DFT results

| formula | symmetry | case | method | remark | result | observed |
|---|---|---|---|---|---|---|
| RbAuCl$_4$ | C2/c | - | r2SCAN+rVV10, corrected for spin-orbit coupling | - | theoretical band gap 2.08 eV | optical gap 2.37 eV (layered ABX4 type, monoclinic, powder absorption spectroscopy) |
| CeRu4Sb12 | Im-3 | - | r2SCANh | - | ΔH$_f$ -0.47 eV atom⁻¹ | - |
| CaNi$_5$Al$_7$ | Imm2 | - | DFT (r2SCAN) | - | unscreened free-carrier plasma energy ħω_p 3.41 eV; minimum unscreened plasma energy over polarizations 3.06 eV; lowest plasmon frequency 16.36 eV; plasmonic quality factor −ε$_1$/ε$_2$ at 633 nm 0.31; solar energy absorption of an opaque layer 39 %; visible light transmittance of a 10 nm film 32 % | - |
| VIr | Cmmm | - | DFT (r2SCAN) | - | density of electronic states at ε$_F$ 0.35 per eV per atom | - |
| scheelite-type SrMoO$_4$ | I4$_1$/a | - | DFT (r2SCAN) | - | formation energy relative to the convex hull 0.0 meV atom⁻¹; energy of cohesion 5.90 eV atom⁻¹; mass density 4.69 g/cm³ | density 4.662 g/cm³ (298 K) |
| BaLa$_3$Al$_2$ | Pmc2$_1$ | - | DFT (r2SCAN) | - | CIELAB lightness L* 82; a* coordinate in CIELAB color space -1; CIELAB b* 0.00; CIELAB chroma C* 1 | - |
| MgB$_2$O$_4$ | C2/c | electrons in the conduction band | HSE06+SOC | - | 600 K Seebeck coefficient when doped to 1e+18 carriers per cubic centimeter -517 uV/K; 600 K Seebeck coefficient when doped to 1e+19 carriers per cubic centimeter -321 uV/K; 600 K Seebeck coefficient when doped to 1e+20 carriers per cubic centimeter -143 uV/K | - |
| LaIrPd | Imma | under biaxial strain of +1.5% in the (001) plane | DFT (r2SCAN) | - | density of states within about 0.2 eV of the Fermi energy 0.597 states/eV per atom; elastic strain energy 3.690 meV atom⁻¹; average in-plane stress (tensile positive) 1.953 GPa | - |
| NiPdGaF6 | C2/c | - | r2SCAN+U | - | vib. free energy (50 K) 50 meV atom⁻¹; vib. free energy (100 K) 48 meV atom⁻¹; vib. free energy (200 K) 35 meV atom⁻¹; vib. free energy (298 K) 13 meV atom⁻¹; vib. free energy (600 K) -93 meV atom⁻¹; vib. free energy (1000 K) -291 meV atom⁻¹ | - |
| MnTeO$_4$ | P2$_1$/c | - | r2SCAN+U | - | AFM–PM transition temperature T$_N$ 22 K; mean-field estimate of the ordering temperature 34 K; Weiss temperature -72 K; bandwidth of spin-wave excitations 4.7 meV; maximum magnon propagation speed 2.3 km/s; smallest spin wave velocity 0.75 km/s | - |
| ZrGe$_2$O$_6$ | P-31m | - | AFQMC on cohesion (against r2SCAN) | - | change in cohesive energy on going from DFT to auxiliary-field QMC 0.06 eV atom⁻¹ | - |
| AuGeAs | C2 | - | DFT (r2SCAN) | - | largest longitudinal piezoelectric stress constant 0.32 C/m²; max. longitudinal piezo coefficient d 3.7 pC/N; maximum piezoelectric strain constant in shear 9.9 pC/N; absolute value of the hydrostatic piezoelectric charge coefficient 0.7 pC/N; maximum longitudinal g coefficient 13.5 mV m/N; maximum thickness-mode electromechanical coupling coefficient k_t² 0.2 % | - |
| Se substituting for Si at the Er$_3$Si$_5$(11-21)/Si(001) interface | - | at a coverage of 1.69 × 10¹⁴ atoms cm⁻² | DFT (r2SCAN) | another sort of site lies lower; a lone dopant may differ; an idealized interface; this method failed its lab check | Φ$_{Bn}$ 0.31 eV; p-type Schottky barrier height 0.47 eV | - |
| cubic BeSe(110)/orthorhombic BaCu$_2$Se$_2$(001) heterointerface | - | - | r2SCAN+rVV10 with HSE06 band edges | - | ΔE$_v$ (BeSe relative to BaCu$_2$Se$_2$) -1.16 eV; ΔE$_c$ (BeSe relative to BaCu$_2$Se$_2$) 0.49 eV | - |
| Pt$_2$CoAl$_3$ | P4/mmm | ε_[110] = -0.75%, uniaxial | hybrid DFT (HSE06) | - | lowest zone-center optical phonon frequency (negative if imaginary) 50.09 cm⁻¹ | - |
| BaCu2GeS4 | I222 | - | DFT (r2SCAN) | - | formation energy relative to the convex hull 38 meV atom⁻¹; energy of cohesion 4.12 eV atom⁻¹; mass density 4.20 g/cm³ | BaCu2GeS4 (trigonal): density 4.43 g/cm³ (from lattice parameters, X-ray) |
| apatite-type Sr$_5$V$_3$O$_{12}$Br | - | - | DFT (r2SCAN) | - | in-plane (ab) electron effective mass 21 mₑ; electron effective mass along [001] 8.0 mₑ | - |
| Ga4TiO8 | C2/m | at 300 K | DFT (r2SCAN) | - | phonon frequency below which 50% of the heat is carried for a grain size of 100 nm 117 cm⁻¹; phonon frequency below which 90% of the heat is carried for a grain size of 100 nm 262 cm⁻¹ | - |
| Ca$_2$SnSe$_3$ | P-3m1 | - | hybrid DFT (HSE06) | - | theoretical minimum direct band gap 1.877 eV; reciprocal of the direction-averaged inverse hole effective mass 0.394 mₑ | - |
| PbInTiBr$_6$ | P1 | - | hybrid DFT (HSE06) | - | theoretical band gap 2.21 eV | - |
| Ca$_3$Cu$_3$Zn | C2/m | - | DFT (r2SCAN) | - | V/N 21.9 Å³ per atom | - |
| alpha-Al2O3 | R-3c | Cl on O's site next to Si on Al's site | hybrid DFT (HSE06) | shallow levels aren't counted | maximum stable charge 2 e | - |
| AgZn$_2$GaO$_4$ | I-42m | small hole polaron | DFT (r2SCAN) | - | polaron binding energy 0.47 eV; level position above the VBM 1.15 eV; distortion energy E$_{dist}$ 0.68 eV; migration barrier 0.22 eV | - |
| Sr2CaB2O6 | C2/m | - | DFT (LDA) | - | m$_e$* 0.56 mₑ | - |